DFT results

chalcopyrite-type BeSiP2, at 600 K / r²SCAN / force from third-order IFCs as % of that from second-order IFCs at classical thermal displacements: 20 / four-phonon share of heat-carrying phonon scattering in per cent: 12 / percentage contribution of tunneling to thermal conductivity: 1
Ti4AuSiN2 (P-6m2, hexagonal) / r²SCAN / bare conduction-electron plasma energy Ep: 3.36 eV / minimum unscreened plasma energy over polarizations: 1.64 eV / lowest plasmon energy: 15.24 eV / solar-weighted absorptance of an optically thick sample: 40 % / T_vis of a 10 nm film: 22 % / spectral width of the indefinite-permittivity range: 0.00 eV
SrCa2Se3 (strontium calcium selenide) (P-3m1, trigonal) / r2SCAN+rVV10 / stiffness coefficient c11: 94.3 GPa / stiffness coefficient c12: 25.9 GPa / stiffness coefficient c13: 33.2 GPa / stiffness coefficient c33: 88.1 GPa / stiffness coefficient c44: 42.6 GPa / stiffness coefficient c14: 10.7 GPa
LiZrSe2 (lithium zirconium selenide) (P63/mmc, hexagonal), (11-28) surface plane / r²SCAN / surface energy: 0.77 J/m²
Na3Tl3OsO8 (C2/m) / r²SCAN / volume: 14.5 Å³/atom
Cu2HgSnS4 (copper mercury tin sulfide) (Pmn21, orthorhombic) / HSE06 / calculated bandgap energy: 0.74 eV [measured: Cu2HgSnS4 (I-42m): band gap = 0.9 eV (powder, diffuse reflectance)]
intermetallic LaMgPtAl (Amm2, orthorhombic) / r²SCAN / interband part of Im ε(ω) at a photon energy of 0.5 eV: 57 / interband part of Im ε(ω) at a photon energy of 0.75 eV: 35 / interband part of Im ε(ω) at a photon energy of 1 eV: 28 / interband part of Im ε(ω) at a photon energy of 1.25 eV: 26 / interband part of Im ε(ω) at a photon energy of 1.5 eV: 23 / interband part of Im ε(ω) at a photon energy of 2 eV: 21
NiP2TeO8 (P-1) / r2SCAN+U / hole effective mass at 22° from [111]: 2.2 m0 / hole effective mass at 26° from [1−10]: 2.8 m0 / hole effective mass at 13° from [10−1]: 6.2 m0
intermetallic Nb3Rh3Pd2 (Immm, orthorhombic) / r²SCAN / Nb–Rh nearest-neighbor distance: 2.74 Å / nearest-neighbour Pd–Pd distance: 2.74 Å
Nb4NiP (P4/mcc), (001) surface, ending in half a plane of NiP over 4 Nb / r²SCAN / tensile surface stress τ averaged over in-plane directions: 2.0 N/m
Na4GaCl5 (C2/m), -1% biaxial strain in the (001) plane / PBEsol / mh* (harmonic average over directions): 2.030 m0 / energy difference ΔE with respect to the unstrained lattice: 0.953 meV/atom / half-trace of the in-plane stress tensor (compression negative): -0.490 GPa
(211)-oriented BaCdPo2 surface (Pnma, orthorhombic) / r2SCAN+rVV10 / surface energy: 0.43 J/m²